First-principles data

nickel fluoride (NiF$_2$) [Pbcn] was studied in r2SCAN+U, where its C11 equals 138 GPa, its C12 equals 100 GPa, its C13 equals 93.9 GPa, its C22 equals 176 GPa, its C23 equals 90.5 GPa and its C33 equals 194 GPa.
In experiments on Al2Se3 (Cc), the volume is 24.63 Å³/atom (diffraction). Within r²SCAN, aluminum selenide (Al$_2$Se$_3$) [I4$_1$md] is found to have a volume of 27.9 Å^3/atom.
Within r2SCAN+rVV10, a neutral vacancy on the Pb sublattice (V$_{Pb}$) in lead selenide (PbSe) [Cmcm] (lead-rich environment) is found to have a ΔM$_{net}$ of 0.0 Bohr magnetons.
the Ba-Mg-Ag-Zn compound BaMg$_2$AgZn [I4mm] was studied in r²SCAN, where its electric field gradient V$_{zz}$ at Ba equals 1.13 ×10²¹ V/m², its η of the EFG at Ba equals 0.00, its absolute value of eQV_zz/h at the barium nucleus equals 6.46 MHz, its highest zero-field quadrupole resonance frequency of the Ba nuclei equals 3.23 MHz, its electric field gradient V$_{zz}$ at Mg equals -0.14 ×10²¹ V/m² and its η of the EFG at Mg equals 0.57.
the Fe-Ga-Al compound Fe$_{10}$GaAl$_5$ [I422] was studied in r²SCAN, where its unscreened plasma frequency equals 2.82 eV, its v$_F$,rms equals 2.95 ×10⁵ m/s, its electrical resistivity times electron MFP equals 22.1 ×10⁻¹⁶ Ω m², its min. plasma freq. equals 2.54 eV, its maximum plasma energy ħω_p equals 3.32 eV and its ρ × λ (best axis) equals 17.9 ×10⁻¹⁶ Ω m².
Within r2SCAN shifted to the HSE06 gap + SOC, BaYb(CN$_2$)Cl$_2$ [Cm] is found to have a calculated E$_{onset}$ − E$_g$ of 0.09 eV, an absorption threshold for vertical transitions at α = 10 μm⁻¹ of 2.71 eV, an absorption coefficient at 589 nm from direct transitions of 0.00 per μm and an ideal solar cell efficiency η (thickness L = 0.5 μm, direct absorption) of 13.0 %.
Within r2SCAN+U, gallium aluminum vanadium fluoride (GaAlVF$_6$) [P312] is found to have a modulus of elasticity in shear of 14.1 GPa, a Young's modulus of elasticity of 38.2 GPa, a Poisson's ratio ν of 0.35, a density of 3.29 g/cm3, a bulk modulus under hydrostatic loading of 37.0 GPa and a universal anisotropy index A^U of 1.3.
Within r²SCAN, the (10-10) surface of La5Pb3 [P63/mcm] (ending in Pb over La) is found to have a workfunction of 3.78 eV.
Within r2SCAN+D3(BJ)-ATM, Mg$_2$Y$_2$Cu$_2$As$_3$P [Cm] is found to have an E$_{form}$ of -1.01 eV atom⁻¹.
Within r²SCAN, the Mn-Co-Pd-Ni compound MnCoPd$_2$Ni$_8$ [P$\bar{1}$] ((001)-plane biaxial strain: +1.6%) is found to have a cell parameter a of 5.239 angstrom, a unit-cell edge length b of 5.689 angstrom, a lattice parameter c of 5.706 angstrom, a density of 9.258 g/cm3, a nearest-neighbor distance averaged over all atoms of 2.470 angstrom and a minimum distance from Pd to its nearest neighbors of 2.517 angstrom.
Measurements on BaMg2Si2 (I4/mmm) find a volume of 23.98 Å³/atom (diffraction). BaMg2Si2 [P4/nmm] was studied in r²SCAN, where its volume equals 24.1 Å^3/atom.
silver gold phosphide (AgAuP$_3$) [C2/m] was studied in r²SCAN, where its √⟨u²⟩ per Cartesian component for Ag at 298 K equals 0.145 angstrom, its √⟨u²⟩ per Cartesian component for Au at 298 K equals 0.112 angstrom and its √⟨u²⟩ per Cartesian component for P at 298 K equals 0.093 angstrom.
Within r2SCAN + SOC, electron transport in CaSb$_2$O$_4$ [C2/m] is found to have a Seebeck coefficient S at T = 300 K and doping concentration 1e+18 cm⁻³ of -581 μV K⁻¹, a Seebeck coefficient S at T = 300 K and doping concentration 1e+19 cm⁻³ of -384 μV K⁻¹, a Seebeck coefficient S at T = 300 K and doping concentration 1e+20 cm⁻³ of -195 μV K⁻¹ and a Seebeck coefficient S at T = 300 K and doping concentration 1e+21 cm⁻³ of -71 μV K⁻¹.
TlCoVS3 [P21/m] was studied in r²SCAN, where its number of electrons in occupied 6s states per Tl atom equals 1.9, its occupied Tl 6s band center relative to the valence band maximum equals -5.08 eV, its number of electrons in occupied 6p states per Tl atom equals 0.9, its number of electrons in occupied 3d states per Co atom equals 7.6, its occupied Co 3d band center relative to the valence band maximum equals -2.85 eV and its number of electrons in occupied 3d states per V atom equals 3.7.
strontium cobalt titanium oxide (Sr$_2$CoTiO$_6$) [Fm$\bar{3}$m] was studied in HSE, where its calculated E$_g$ equals 1.92 eV.
bismuth gold chloride (BiAuCl$_6$) [P$\bar{1}$] was studied in r2SCAN+rVV10, where its C45 equals -0.8 GPa, its C46 equals -1.3 GPa and its C56 equals -1.3 GPa.
Within PBEsol + SOC, half-Heusler MgPtSb is found to have a maximum phonon energy of 32 meV.
Within r²SCAN, the Ti-V-Pt compound TiV$_2$Pt [P4$_2$/mmc] is found to have an electric field gradient V$_{zz}$ at Ti of 4.39 ×10²¹ V/m², a η of the EFG at Ti of 0.04, an absolute value of eQV_zz/h at the titanium nucleus of 26.2 MHz, a highest zero-field quadrupole resonance frequency of the Ti nuclei of 5.62 MHz and an electric field gradient V$_{zz}$ at V of -1.36 ×10²¹ V/m².
actinium bismuth telluride (Ac$_3$Bi$_2$Te) [Immm] was studied in r2SCAN+rVV10, where its L* value equals 64, its color coordinate a* equals 1, its yellowness (b*) equals -3 and its chroma in the CIE L*a*b* colour space equals 3.
An O-on-As substitution (O$_{As}$) in indium aluminum arsenide (InAl$_3$As$_4$) [P$\bar{4}$3m] (in the growth environment that most promotes this defect) was studied in r2SCAN with HSE06 band edges, where its E$_{form}$ at the VBM (q = +1) equals 1.95 eV, its E$_{form}$ at the VBM (q = 0) equals 3.15 eV and its E$_{form}$ at the VBM (q = -1) equals 4.02 eV.
Within G0W0 from r2SCAN, with spin-orbit coupling where it matters, at 300 K, Sr$_3$PbSeS$_3$ [P4/nmm] is found to have a m*$_{DOS}$ (holes, G0W0) of 0.85 m_e.
Within HSE, strontium yttrium gold telluride (SrYAuTe$_3$) [Cmcm] is found to have a calculated direct band gap of 1.46 eV, a calculated band gap with SOC of 1.03 eV and a calculated minimum direct band gap with spin-orbit coupling of 1.24 eV.
Within r2SCAN + SOC, electron transport in barium zinc chloride (BaZnCl$_4$) [Pbcn] is found to have a Seebeck coefficient S at T = 600 K and doping concentration 1e+18 cm⁻³ of -519 μV K⁻¹, a Seebeck coefficient S at T = 600 K and doping concentration 1e+19 cm⁻³ of -325 μV K⁻¹, a Seebeck coefficient S at T = 600 K and doping concentration 1e+20 cm⁻³ of -162 μV K⁻¹ and a Seebeck coefficient S at T = 600 K and doping concentration 1e+21 cm⁻³ of -80 μV K⁻¹.
A Mo-on-Ta substitution (Mo$_{Ta}$) in tantalum oxide (Ta$_2$O$_5$) [Cm] (Wyckoff position 2a (0.48, 0, 0.45)) was studied in r2SCAN with HSE06 band edges (remark: further charges may be stable), where its ZPL energy for hole capture by the 0 charge state equals 3.06 eV, its d$_{FC}$ (hole capture, initial charge state 0) equals 1.02 eV, its mean phonon energy ħω for hole capture at q = 0 equals 72 meV, its S (Huang–Rhys, lower bound) for h⁺ capture at q = 0 equals 14.2, its classical nonradiative hole-trapping barrier (defect charge 0 before capture) equals 1.03 eV and its emission peak energy for radiative hole capture in charge state 0 equals 2.04 eV.
Within r2SCAN+U, MnZrO4 [P2/c] is found to have a bulk modulus K of 197 GPa.
Within r2SCAN+rVV10 with HSE06 band edges, a vacancy on the W sublattice (V$_{W}$) in 2H-WS$_2$ (in the growth environment that most promotes this defect) is found to have an E$_{form}$ at the VBM (q = -2) of 5.51 eV, an E$_{form}$ at the VBM (q = -3) of 7.10 eV and an E$_{form}$ at the VBM (q = -4) of 8.87 eV.
Within r2SCAN+D3(BJ), SiP2O6F2 [P-3] (+1.5% biaxial strain in the (0001) plane) is found to have an electron effective mass of 0.54 m_e.
Y$_2$CS(01$\bar{1}$2) surface [R$\bar{3}$m] (Y-terminated, with CS beneath, from the bulk band edges) was studied in HSE (remark: The ionisation energy lies outside the usual range, so it may be wrong), where its surface ionization potential (IP) equals 1.84 eV.
the Mn-Pt compound Mn$_5$Pt$_7$ [Pmmm] was studied in r²SCAN, where its density equals 15.28 g/cm3, its energy relative to competing phases equals 59 meV atom⁻¹, its atomization energy per atom equals 5.28 eV atom⁻¹ and its DOS at the Fermi level equals 0.43 per eV per atom.
Within HSE, GeN$_2$ [Pa$\bar{3}$] (using the SiN$_2$ cell parameters) is found to have a calculated minimum vertical band gap of 6.656 eV.
Within r²SCAN, the La-Sc-In compound La$_2$ScIn [P2$_1$/m] is found to have a ρλ along the worst axis of 72.4 ×10⁻¹⁶ Ω m².
Within r²SCAN, cesium rhodium lead hydride (CsRhPbH$_6$) [P3m1] is found to have an electron DOS effective mass of 2.7 m_e, an effective density of states in the conduction band at 300 K of 1.1e+20 cm^-3, an E$_{CB2}$ − E$_{CB1}$ of 1.79 eV, an effective mass of holes of 2.8 m_e, a hole DOS effective mass of 8.4 m_e and a N$_v$ at 300 K of 6.1e+20 cm^-3.